Computed values

DFT-r2SCAN predicts that W5AuBi [P3m1] has a density of 16.79 g/cm³, an energy above competing phases of 45 meV/atom and a states at Fermi level of 0.43 per eV per atom.

HSE06 + spin-orbit coupling gives the lithium niobium oxide Li<sub>6</sub>Nb<sub>2</sub>O<sub>7</sub> [P-1] a undoped Seebeck coefficient with scattering by density of states (900 K) of -463 μV/K.

r²SCAN+U predicts that WMnCa2O6 [P2_1/c] has a density of 5.72 g/cm³ and an energy above competing phases of -17 meV/atom.

DFT-r2SCAN predicts that In2TiF6 [C2/m] (+4.5% shear strain between [001] and [010]) (remark: doubtful: it relaxed to a cell whose proportions differ from the given one's by over 8%) has a lowest optical phonon at the zone centre (negative if imaginary) of 24.60 cm⁻¹, a mean electronic relative permittivity of 3.612 and a long-wavelength refractive index (mean over directions) of 1.901.

r²SCAN0 predicts that CdHgZn<sub>8</sub>S<sub>2</sub>Te<sub>8</sub> [Cm] has a computed band gap of 1.74 eV.

DFT-r2SCAN predicts that BaCdAsF [P4/nmm] has a mean on site force constant (Ba) of 82 N/m, a mean on site force constant (Cd) of 71 N/m, a mean on site force constant (As) of 90 N/m and a mean on site force constant (F) of 54 N/m.

DFT (LDA) gives CdAlAsSe [R3m] a density of 5.00 g/cm³ and an energy above competing phases of 1 meV/atom.

DFT-r2SCAN gives the niobium vanadium boride NbV<sub>2</sub>B<sub>6</sub> [P6/mmm] a reflectance (450 nm) of 43 %, a reflectance (550 nm) of 57 %, a reflectance (633 nm) of 61 % and a reflectance (650 nm) of 62 %.

r²SCAN + spin-orbit coupling gives NiPd<sub>3</sub>Zn intermetallic [C2/m] a spin magnetisation of 0.20 T.

r²SCAN+rVV10 with HSE06 band edges predicts that the ML Bi<sub>2</sub>Se<sub>3</sub>/Pt<sub>3</sub>Sn (111) interface (remark: this method failed a lab check: a barrier's change between two contacts, against spectra) has a hole barrier of 1.464 eV.

DFT-HSE06 predicts that Vac<sub>O</sub> in HfSiO<sub>4</sub> [I4<sub>1</sub>/amd] has a transition level above valence band (+2/0) of 3.34 eV, a transition level below conduction band (+2/0) of 3.90 eV, a transition level above valence band (0/-2) of 6.35 eV and a transition level below conduction band (0/-2) of 0.89 eV.

MACE-MPA-0 (machine-learned potential) gives MoPtNi2 [Pmm2] (remark: without LO-TO splitting) a highest zone-center phonon frequency of 214 cm-1.

r²SCAN+U gives SrMnO<sub>2</sub>Cl [Cmcm] a hole mass (along c) of 1.9 m_e and a hole mass (along a) of 33 m_e.

DFT-r2SCAN predicts that the holmium iridium germanide HoIrGe<sub>2</sub> [Immm] has a resistivity times mean free path along worst axis of 50.7 ×10⁻¹⁶ Ω m².

r²SCAN shifted to the HSE06 gap gives Rb2LiSbF6 [Fm-3m] an onset of direct absorption at 10 per μm of 5.79 eV, a direct absorption at 589 nm of 0.00 per μm and an efficiency of an ideal solar cell 0.5 μm thick by direct absorption of 0.0 %.

DFT-r2SCAN gives Cu2InBS4 [I-4] a strongest Raman line of 325 cm-1, a strongest Raman line percent of area of 49, a strongest Raman line efficiency of 4400 ×10⁻⁹ per cm per sr, a total Raman efficiency of 9000 ×10⁻⁹ per cm per sr and a mean electronic permittivity of 7.72.

r²SCAN+rVV10 predicts that Ba<sub>2</sub>SnO<sub>4</sub> (001) (I4/mmm) covered by RbHgF<sub>3</sub> (100) (Pm-3m) has a work of separation of 1.19 J/m², a shortest distance across of 2.17 Å and an interface dipole of 1.54 eV.

optB86b-vdW gives Cd3Pt4Al [I4/mmm] a density of states within about 0.2 eV of the Fermi level of 0.248 states/eV per atom.

DFT-r2SCAN predicts that interstitial Cl at the NiSi(100)/Si(111) interface (0.65×10¹⁴ cm⁻²) (remark: another sort of site lies lower; the contact is strongly strained; an idealized interface; this method failed its lab check) has a segregation energy (from the interior of Si) of -1.41 eV and a segregation energy (from the interior of NiSi) of -3.32 eV.

r²SCAN + spin-orbit coupling gives Rb<sub>7</sub>O<sub>2</sub>BrCl<sub>2</sub> [Imm2] a valence spin splitting of 0.00 meV and a conduction spin splitting of 0.00 meV.

DFT-r2SCAN gives ordered In<sub>0.5</sub>Ga<sub>0.5</sub>Ni [P4/mmm] a computed band gap of 0.00 eV.

DFT-r2SCAN predicts that Bi<sub>2</sub>O<sub>2</sub>Se [I4/mmm] (at 10 GPa) (remark: doubtful: two programs disagree under PBEsol) has a mean lattice thermal conductivity at 300 K of 6.294 W/(m K), a lattice thermal conductivity across the c axis at 300 K of 7.499 W/(m K), a lattice thermal conductivity along the c axis at 300 K of 3.884 W/(m K) and a mean lattice thermal conductivity at 300 K with a single isotope of each element of 6.402 W/(m K). As measured, Bi2O2Se (I4/mmm) at ambient pressure has a thermal conductivity of 1 W/(m K) (polycrystal, 295 K, measured total). As measured, Bi2O2Se (I4/mmm) at ambient pressure has a thermal conductivity of 1.74 W/(m K) (single crystal, in the basal plane, 300 K, frequency-domain thermoreflectance) and a thermal conductivity of 0.92 W/(m K) (single crystal, along c, 300 K, frequency-domain thermoreflectance).

DFT-r2SCAN predicts that MgPtAgZn [F-43m] has a reflectance (450 nm) of 41 %, a reflectance (550 nm) of 79 %, a reflectance (633 nm) of 90 % and a reflectance (650 nm) of 90 %.

r²SCAN+DMFT at 600 K with a fixed double counting gives Mn<sub>7</sub>Al<sub>19</sub> intermetallic [P-3m1] (double counting: fixed, bands: r2scan, kelvin: 600) a magnetic ions' share of the states at the poorer edge of the gap by DMFT, taken as 0 if there is no gap or a wide band sets it of 0.00 %.